Calculated properties

Formula  Symmetry  System  Theory  Remark  Result  experiment
Ba2 Bi1 O6 Ta1  R-3  P = 15 GPa  DSH  -  theoretical band gap 3.93 eV  Ba2 Bi1 O6 Ta1 (R-3): band gap = 3.2 eV (film, 40 nm, optical absorption)
Cl2 Li1 O4 Sb3  Amm2  (100)-plane biaxial strain: +2%  DFT-PBEsol  without LO-TO splitting  highest optical phonon frequency at Γ 556 cm-1  -